Simulation summary

According to r2SCAN, FeRuTe4 (#10) has a mean phonon frequency (Fe) of 234 cm-1, a mean phonon frequency (Ru) of 195 cm-1 and a mean phonon frequency (Te) of 147 cm-1.
According to r2SCAN+rVV10, R-3c AlF3(10-14) on Pm-3m FeCo(110) (remark: this method missed its lab check) has a static permittivity of the film along the normal of 4.99.
At the r2SCAN with HSE06 band edges level, a Mg vacancy in Mg$_2$ZnO$_3$ (#36) (at the chemical potential limit most favorable to the defect) shows a formation energy with Fermi level at valence band top (charge +2) of 3.23 eV, a formation energy with Fermi level at valence band top (charge +1) of 3.97 eV, a formation energy with Fermi level at valence band top (charge -1) of 5.51 eV and a formation energy with Fermi level at valence band top (charge -2) of 8.23 eV.
According to r2SCAN, Rh$_3$SnTe$_5$ (#10) has a states at the Fermi level per eV per atom of its element (Rh 4d) of 0.46, a states at the Fermi level per eV per atom of its element (Sn 5s) of 0.039, a states at the Fermi level per eV per atom of its element (Sn 5p) of 0.15, a states at the Fermi level per eV per atom of its element (Te 5s) of 0.057 and a states at the Fermi level per eV per atom of its element (Te 5p) of 0.28.
According to PBEsol, the (11-20) facet of Al6Cu2CoRh (P3m1, trigonal) (4.1 Å thick layer) (remark: doubtful) has a density of states within about 0.2 eV of the Fermi level of 0.640 states/eV per atom.
According to r2SCAN, ThGeSe (#139) has an interband ε2 (0.5 eV) of 20, an interband ε2 (0.75 eV) of 3.5, an interband ε2 (1 eV) of 1.4, an interband ε2 (1.25 eV) of 3.9, an interband ε2 (1.5 eV) of 7.5 and an interband ε2 (2 eV) of 7.0.
According to r2SCAN, MoRuGe (#187) has a formation energy of -0.13 eV/atom.
At the MN12-SX level, YPd$_2$Cd (#194) (at p = 9 GPa) shows a calculated band gap of 0.00 eV.
According to r2SCAN, Sc2CoIn (P4/mmm) has a lattice constant a of 3.278 Å, a lattice constant c of 7.105 Å, a density of 5.737 g/cm³, a mean distance to the nearest neighbour of 2.846 Å, a shortest distance from Sc to its first shell of neighbours of 2.764 Å and a longest distance from Sc to its first shell of neighbours of 3.278 Å.
At the ωB97X level, Li$_2$O (#136) shows a calculated band gap of 10.03 eV. Measurements on Li2O (Fm-3m) find an optical gap of 6.6 eV (optical absorption).
At the WC level, CdBr$_3$ (#5) shows a lowest optical phonon at the zone centre (negative if imaginary) of 25.80 cm⁻¹.
At the PBE0 level, Ag2CdSiS4 (Pmn21) shows a calculated smallest direct gap of 2.931 eV. In experiments on it, the band gap is 2.56 eV (powder, diffuse reflectance).
According to r2SCAN, La2CoGeN (P21/m) has a bulk modulus of 79 GPa.
According to r2SCAN, Y$_6$P$_5$Br (#12) has an interband ε2 (3 eV) of 8.0 and an interband ε2 (5 eV) of 8.4.
According to HSE06, LaBi$_3$Mn$_4$O$_{12}$ (#6) has a calculated least direct gap of 1.65 eV and a calculated band gap with spin-orbit coupling of 1.60 eV.
At the Boltzmann equation in r2SCAN+rVV10 level, HgTl$_2$O (#160) shows a mean width of the phonons, as a share of their frequency, at 300 K by the Boltzmann equation in r2SCAN of 26.83 %.